Lutetium (Lu)
Electron affinity: 23 kJ/mol

Hafnium (Hf)
Electron affinity: 17 kJ/mol